Computed values

According to r2SCAN, AuIrSe2 (R-3m) has a bulk modulus B of 106 GPa. According to r2SCAN, LaMg6Ga2 (P4/mmm) has a bulk modulus B of 49 GPa. According to PET-MAD-S 1.6 (machine-learned potential), VNbWRu3 (P4mm) has a bulk modulus B of 218 GPa. At the PBEsol level, Zn3Ag5Al4 (Cm) shows a bulk modulus B of 106 GPa. According to r2SCAN, HfNb3C3N (P4/mmm) has a bulk modulus B of 282 GPa. According to r2SCAN, Ba3GaSn3 (C2/m) has a bulk modulus B of 30 GPa. At the r2SCAN level, SrZrNSF (P4/nmm) shows a bulk modulus B of 82 GPa. According to r2SCAN, Mg2Ga5 (I4/mmm) has a bulk modulus B of 63 GPa. According to r2SCAN, SrPd3Hf4O12 (Im-3) has a bulk modulus B of 217 GPa. According to r2SCAN+rVV10, RaTiO3 (P6_3/mmc) has a bulk modulus B of 155 GPa. At the r2SCAN level, YB12 (Fm-3m) shows a bulk modulus B of 223 GPa. At the PET-OMAD-S (machine-learned potential) level, KYIn2Cl6 (R3) shows a bulk modulus B of 16 GPa. According to HSE06, RhIn2 (Cmc21) has a bulk modulus B of 96 GPa. At the HSE06 level, Au2PdZn (P4/mmm) shows a bulk modulus B of 142 GPa. According to vdW-DF2, WSnS2Se2 (P-3m1) has a bulk modulus B of 35 GPa. At the r2SCAN+U level, GaCrRuO6 (P4_2nm) shows a bulk modulus B of 238 GPa. According to r2SCAN+U, TlCr(SO4)2 (C2/m) has a bulk modulus B of 42 GPa. At the r2SCAN level, Ca2Zn2GeSi (P-6m2) shows a bulk modulus B of 58 GPa. According to r2SCAN, Pd6PtBi (P4/mmm) has a bulk modulus B of 172 GPa. At the r2SCAN level, triclinic Ag2Mo2O7 shows a bulk modulus B of 62 GPa. At the r2SCAN level, LaY3Rh4 (R-3m) shows a bulk modulus B of 108 GPa. According to MACE-MPA-0 (machine-learned potential), Cs2IrCl4I2 (I4/mmm) (remark: doubtful: it relaxed to a cell whose proportions differ from the given one's by over 8%) has a bulk modulus B of 9 GPa. At the rVV10 level, B1 RbCl shows a bulk modulus B of 19 GPa. Experiment gives it a bulk modulus of 16.3 GPa (295 K, average of room-temperature measurements in Landolt-Börnstein). At the r2SCAN+rVV10 level, Ta2O5 (Cmmm) shows a bulk modulus B of 87 GPa.